At the r²SCAN level, La3NiPt2Zn3 (P-62m) shows an interband ε2 (3 eV) of 9.9 and an interband ε2 (5 eV) of 7.7.

According to r2SCAN+rVV10, Sb3Se4 (C2/m) has an absorption of a small sphere in water (400 to 700 nm) of 11 μm²/μm³ and an absorption of a small sphere in water (700 to 1350 nm) of 3.4 μm²/μm³.

According to GGA-PBEsol, EuIrSn2(0 0 1) surface (Cmcm) (15.0 Å film) has a surface energy of 1.1 J/m².

According to r²SCAN, Ca2Au2SbP (P3m1) has a calculated band gap of 0.0 eV.

At the r2SCAN+U level, Y2NiMnO6 (P21/c) (at 300 K) shows a frequency below which heat is carried (50%) of 71 cm-1 and a frequency below which heat is carried (90%) of 209 cm-1.

According to HSE, PbSnSTe(1 1 0) surface (P21/m) (11.0 Å film) has a calculated smallest direct gap of 1.395 eV.

According to r2SCAN + spin-orbit coupling, holes in Ba2Zn2Sb2O (P63/mmc) (remark: The undoped crystal's own electrons and holes change the coefficient by 10 μV/K or more up to 10¹⁹ per cm³ at 900 K, and the second set's often at heavier doping and lower temperature too. Those values hang on the gap, and on giving electrons and holes the same relaxation time. r2SCAN usually makes a gap too narrow. HSE06 gives these bands a gap of 0.85 eV) has a Seebeck coefficient at 300 K (doping 1e+18 per cm³) of 289 μV/K, a Seebeck coefficient at 300 K (doping 1e+19 per cm³) of 129 μV/K and a Seebeck coefficient at 300 K (doping 1e+20 per cm³) of 66 μV/K.

At the r²SCAN level, LiBaBO3 (P21/c) shows an electron Frohlich coupling of 3.87, an electron polaron binding of 207 meV, an electron polaron mass of 2.2 m_e, a hole Frohlich coupling of 8.42 and a mean longitudinal polar phonon of 51 meV.

According to r2SCAN+U+rVV10, Fe2InI8 (Cm) has an energy above hull of 85 meV/atom, a density of 4.81 g/cm³ and a formation energy with spin-orbit coupling of -0.364 eV/atom.

Measurements on P2Te2O9 (Cc) find a band gap of 4.3 eV. According to DD-r2SCANH with spin-orbit coupling, P2Te2O9 (Cc) has a calculated band gap of 6.2 eV.

At the r2SCAN+U+rVV10 level, KCoMnCl6 (P1) shows a mean electron effective mass of 12.00 electron masses.

At the r2SCAN+rVV10 level, Ba3Ga2Te6 (C2/c) shows a mean electron effective mass of 0.84 electron masses.

At the r²SCAN level, ordered Ga0.25Al0.75As(1 1 4) surface (P-4m2) shows a surface energy of 0.8 J/m².

According to r2SCAN+rVV10, CuAu-ordered In0.5Al0.5As has a quadrupole coupling size (Al) of 2.32 MHz, a highest NQR line (Al) of 0.697 MHz, a field gradient Vzz (As) of -2.55 ×10²¹ V/m², a field gradient's asymmetry (As) of 0.50, a quadrupole coupling size (As) of 19.2 MHz and a highest NQR line (As) of 9.97 MHz.

According to r²SCAN, BaCaSn (P4/nmm) (at 600 K) has a lattice thermal conductivity within one 100 nm grain (a) of 0.93 W/(m K), a lattice thermal conductivity within one 100 nm grain (b) of 0.93 W/(m K) and a lattice thermal conductivity within one 100 nm grain (c) of 0.69 W/(m K).

At the r2SCAN+rVV10 level, BiI2Cl (C2/m) shows a hole density of states mass of 1.5 m_e, an effective density of valence states at 300 K of 4.7e+19 per cm³ and a distance to the next valence band of 0.30 eV.

At the r2SCAN + spin-orbit coupling level, holes in NbRhSi (Pnma) (remark: The undoped crystal's own electrons and holes change the coefficient by 10 μV/K or more up to 10²¹ per cm³ at 300 K, up to 10²¹ at 600 K and up to 10²¹ at 900 K, and the second set's often at heavier doping and lower temperature too. Those values hang on the overlap, and on giving electrons and holes the same relaxation time. HSE06 gives these bands no gap) shows a highest power factor over relaxation time (300 K) of 0.85 ×10¹⁰ W/(m K² s), a highest power factor over relaxation time (600 K) of 1.6 ×10¹⁰ W/(m K² s) and a highest power factor over relaxation time (900 K) of 2.3 ×10¹⁰ W/(m K² s).

According to GGA-PBEsol, Ru6CoSi7 (P4/mmm) has a lowest optical phonon at the zone centre (negative if imaginary) of 51.49 cm⁻¹.

At the r2SCAN with HSE06 band edges level, a native dysprosium interstitial in rhombohedral dysprosium oxide fluoride shows a unpaired electrons outside 4f shells (charge +3) of 0.00, a unpaired electrons outside 4f shells (charge +2) of 1, a unpaired electrons outside 4f shells (charge +1) of 2, a unpaired electrons outside 4f shells (charge 0) of 1 and a unpaired electrons outside 4f shells (charge -1) of 0.00.

According to HSE, Sb4TeSe5 (Pmn21) has a calculated least direct gap of 1.20 eV and a calculated band gap with spin-orbit coupling of 0.96 eV.

According to r2SCAN+rVV10, CaBe2As2(2 0 1) surface (Pnma) has a surface energy of 0.9 J/m².

According to r2SCAN+D3(BJ), Cs2SnCl3Br (I4mm) has a mean electron effective mass of 0.26 electron masses.

According to r²SCAN, HfRh5Ge (P4/mmm) has a unscreened plasma energy of free electrons of 4.85 eV, a least unscreened plasma energy over polarisations of 4.79 eV, a lowest plasmon of 22.06 eV, a plasmonic quality −ε1/ε2 at 633 nm of 0.09, a sunlight absorbed by an opaque piece of 38 % and a daylight through a 10 nm film of 22 %.

At the r²SCAN level, Zr2BBi (P63/mmc) shows a width of hyperbolic range of 0.00 eV and a mean interband ε2 from 800 to 2500 nm of 27.